Compound	Space group	System	Functional	Remark	Result	experiment
alpha-GeTe	-	-	DFT (LDA)	-	cell volume per atom 25.3 A^3/atom	GeTe (Fm-3m): volume = 27.16 Å³/atom (diffraction)
UVF6	No. 225	-	r2SCAN+U	-	largest atomic magnetic moment 2.22 μB; magnetisation μ_0M 0.38 T; ferromagnetic stabilization energy relative to the lowest competing magnetic order 18 meV per magnetic atom	-
C15 HfMo2	-	-	DFT-PBE	-	average DOS within approximately ±0.2 eV of the Fermi level 0.535 states/eV per atom	-
BaGeTeO6	P312	-	DFT (r2SCAN)	-	density ρ 5.44 g/cm^3; formation energy ΔE_cp relative to the most competing phases -55 meV/atom; atomization energy per atom 4.76 eV per atom	-
ScGaAl2N4	No. 99	under uniaxial strain of +2% in the [001] direction	DFT-PBEsol	-	lattice constant a 2.985 Å; unit-cell edge length c 8.524 Å; density ρ 4.914 g/cm^3; mean nearest-neighbour distance 2.039 Å; shortest Sc–neighbor distance in the first coordination shell 2.112 Å; longest Sc–neighbour distance in the first coordination sphere 2.279 Å	-
NiCu2Al	No. 216	-	PET-OMat-S (machine-learned potential)	without LO-TO splitting	top zone-centre optical mode 303 cm-1	-
CsCl-type RbF	-	-	DFT (r2SCAN)	-	rigidity modulus 18 GPa; Young's modulus 46 GPa	RbF (Fm-3m): shear modulus = 12.7 GPa (single crystal, Voigt-Reuss-Hill average of single-crystal constants); RbF (NaCl structure, Fm-3m): Young's modulus = 33.35 GPa (polycrystal, 298 K, Voigt-Reuss-Hill average of single-crystal constants, from single-crystal elastic constants)
AgNiCoF6	P42/m	-	r2SCAN+U	-	total magnetic moment per atom 0.00 μB per atom	-